Simulation summary

Within PBE, Ni3Ru (No. 166) (remark: without LO-TO splitting) is found to have a top zone-centre optical mode of 270 1/cm.
Within optB88-vdW, NbC (niobium carbide) (No. 187) (remark: without LO-TO splitting) is found to have a top zone-centre optical mode of 477 1/cm. In the lab, NbC (Fm-3m) shows a zone-centre TO phonon of 17 THz (zone-centre optical mode, TO and LO not distinguished).
GeNaZn (No. 129) was studied in r2SCAN (remark: without LO-TO splitting), where its top zone-centre optical mode equals 195 1/cm.
NaSrTi2VSiO10 (C2) was studied in r2SCAN (remark: without LO-TO splitting), where its top zone-centre optical mode equals 962 1/cm.
Within PBEsol, B2GaP3 (No. 156) (remark: without LO-TO splitting) is found to have a top zone-centre optical mode of 750 1/cm.
Within PET-OMat-S (machine-learned potential), AgAuI2 (I4/mcm) (remark: without LO-TO splitting) is found to have a top zone-centre optical mode of 169 1/cm.
CdCsScTe3 (No. 63) was studied in r²SCAN+rVV10 (remark: without LO-TO splitting), where its top zone-centre optical mode equals 219 1/cm.
Within PET-OMAD-S (machine-learned potential), calcite-type cadmium carbonate (remark: without LO-TO splitting) is found to have a top zone-centre optical mode of 1378 1/cm. In experiments on CdCO3 (R-3c), the highest zone-centre phonon is 1393 cm⁻¹ (powder, Raman at ambient conditions).
KF (Fm-3m) (at 5 GPa) was studied in PET-OMAD-S (machine-learned potential) (remark: without LO-TO splitting), where its top zone-centre optical mode equals 236 1/cm. Experimentally, KF (Fm-3m) at ambient pressure has a highest zone-centre phonon of 185.8 cm⁻¹.
BrClSr (No. 129) was studied in PBEsol (remark: without LO-TO splitting), where its top zone-centre optical mode equals 228 1/cm.
rhombohedral cesium germanium chloride was studied in HSE06 (remark: without LO-TO splitting), where its top zone-centre optical mode equals 258 1/cm. As measured, it has a highest zone-centre phonon of 237 cm⁻¹ (powder, unpolarised Raman).
ordered CdSe0.5Te0.5 (No. 160) was studied in PBE (remark: without LO-TO splitting), where its top zone-centre optical mode equals 163 1/cm.
Within PET-MAD-S 1.6 (machine-learned potential), Ag2PdSn (No. 225) (remark: without LO-TO splitting) is found to have a top zone-centre optical mode of 148 1/cm.
HfNbC2 (R-3m) was studied in MACE-MPA-0 (machine-learned potential) (remark: without LO-TO splitting), where its top zone-centre optical mode equals 677 1/cm.
CsBrF6 (R-3) was studied in PBEsol (remark: without LO-TO splitting), where its top zone-centre optical mode equals 552 1/cm. In the lab, it shows a highest zone-centre phonon of 562 cm⁻¹ (powder, Raman).
Within PBEsol, MgO (magnesium oxide) (+2% biaxial strain in the (111) plane) (remark: without LO-TO splitting) is found to have a top zone-centre optical mode of 363 1/cm. Experimentally, unstrained MgO (rocksalt, Fm-3m) has a highest zone-centre phonon of 396 cm⁻¹ (single crystal, 300 K, infrared spectroscopic ellipsometry).